Calculated properties

r²SCAN gives orthorhombic Sr2Pd2Ag (Immm) a net spin moment of 0.00 Bohr magnetons per atom.
GGA-PBE predicts that trigonal MgTiN2 (P3m1) has a calculated density of 3.75 g/cc and a cohesive energy Ec of 5.50 eV per atom.
As measured, CdSe (P63mc) has a band gap of 1.74 eV (hexagonal). GW (G₀W₀@PBEsol) predicts that wurtzite CdSe (P6_3mc) has a calculated direct gap Eg,dir of 1.267 eV.
r²SCAN gives hcp Lu an electronic density of states near the Fermi level (within about 0.2 eV) of 1.649 states/eV per atom, a mean magnitude of the group velocity on the Fermi surface of 3.021 10⁵ m/s, an isotropically averaged Drude plasma energy of 4.101 eV, a bare in-plane plasma frequency ωp,ab of 3.433 eV, a Drude ħω_p (c-axis component) of 5.185 eV and an orientation-averaged ρλ product of 10.18 10⁻¹⁶ Ω m².
GGA-PBE gives tetragonal ZnCdTe2 (P-4m2) a calculated band gap of 0.66 eV.
r²SCAN gives orthorhombic Cs2Be2(SO4)3 (Imm2) a ΔHf of -1.93 eV per atom.
r²SCAN predicts that rhombohedral LaYNiMnO6 (R3) has a ΔHf of -2.81 eV per atom.
GGA-PBEsol gives tetragonal Ti2AgAl (I4/mmm) a lowest ω_opt(Γ) (< 0 if imaginary) of 159.2 cm⁻¹.
As measured, TlAsS2 (lorandite, P21/c) has a density of 5.53 g/cm³ (specific gravity of mineral). r²SCAN+rVV10 gives TlAsS2 (R-3m) a calculated density of 6.33 g/cc, a decomposition energy (negative if stable) of 97 meV atom⁻¹ and a cohesive energy Ec of 3.12 eV per atom.
HSEsol predicts that tetragonal RbLi2PS4 (I-42m) has a calculated lowest direct bandgap of 3.45 eV, a calculated density of 2.46 g/cc and a decomposition energy (negative if stable) of 7 meV atom⁻¹.
r²SCAN+rVV10 gives trigonal TlLaCd2Se4 (P-3m1) a highest hole effective mass in any crystal direction of 0.89 mₑ, a separation ΔE between the top valence band and the next lower band at the hole band edge of 0.70 eV, a minimum energy separation to the next conduction band for states near the CBM of 1.53 eV, a smallest energy separation to the next band among states near the valence band maximum of 0.45 eV, an absolute CBM offset between spin channels of 0.00 eV and an energy separation between the VBM and the opposite-spin valence band edge of 0.00 eV.
In the lab, BaSO4 (Pnma) shows a cohesive energy of 2929 kJ/mol (298 K, enthalpy of atomisation at 298.15 K). In the lab, BaSO4 (barite, Pnma) shows a density of 4.48 g/cm³ (299 K, X-ray). GGA-PBE predicts that orthorhombic BaSO4 (Cmcm) has a calculated density of 3.69 g/cc, a decomposition energy (negative if stable) of 12 meV atom⁻¹ and a cohesive energy Ec of 5.13 eV per atom.
As measured, LiCoO2 (layered rhombohedral, R-3m) has a density of 5.05 g/cm³. r²SCAN+U gives rhombohedral LiCoO2 (R-3m) a calculated density of 4.19 g/cc and a decomposition energy (negative if stable) of 257 meV atom⁻¹.
PW91 predicts that orthorhombic MgZnSSe (Pmm2) (under biaxial strain of +2.4% in the (010) plane) has a conduction-band effective mass of 0.17 mₑ.
LDA gives antiperovskite MgCNi3 an electronic density of states near the Fermi level (within about 0.2 eV) of 0.871 states/eV per atom.
r²SCAN+rVV10 gives orthorhombic CsAu(OH)4 (Amm2) a calculated lowest direct bandgap of 2.98 eV.
Experiment gives Be (P63/mmc) a volume of 8.11 Å³/atom (diffraction). r²SCAN gives hexagonal Be (P6_3/mmc) a cell volume per atom of 7.9 Å³ per atom.
PET-OMat-S (machine-learned potential) predicts that trigonal GaBP2 (P3m1) has a Voigt–Reuss–Hill shear modulus of 73.92 GPa, a Young's modulus (Voigt–Reuss–Hill average) of 178.6 GPa, a second-order elastic constant C11 of 183.7 GPa, a second-order elastic constant C12 of 51.51 GPa, a second-order elastic constant C13 of 42.15 GPa and a second-order elastic constant C33 of 295.1 GPa.
rev-vdW-DF2 predicts that ZrGeO3 (R-3) has a ΔHf of -2.52 eV per atom.
As measured, Pt2Si (I4/mmm) at ambient pressure has a volume of 15.49 Å³/atom (diffraction). LDA gives tetragonal Pt2Si (pressure: 5 GPa) a cell volume per atom of 14.7 Å³ per atom.
r²SCAN gives hexagonal HfTiSn (P6_3/mmc) a degree of current spin polarization (negative when minority-spin dominated) of 0.0 %, a ħω_p (minimum over directions) of 1.32 eV, a largest principal value of the plasma frequency tensor of 2.05 eV, a ρλ product of 64.5 10⁻¹⁶ Ω m², a product of bulk resistivity and mean free path along the most favourable axis of 42.0 10⁻¹⁶ Ω m² and a ρλ along the worst axis of 88.1 10⁻¹⁶ Ω m².
PET-OMat-S+D3(BJ) (machine-learned potential) gives a sheet of 1T-HfSe2 (P-3m1) (2 layers) a cleavage energy Ecl of 0.44 J m⁻².
r²SCAN+rVV10 predicts that trigonal Zr2CO2 (P-3m1) has a calculated density of 6.30 g/cc and a cohesive energy Ec of 7.63 eV per atom.
HSE06+D3 predicts that cubic K2LiScH6 (Fm-3m) has a cell volume per atom of 12.9 Å³ per atom.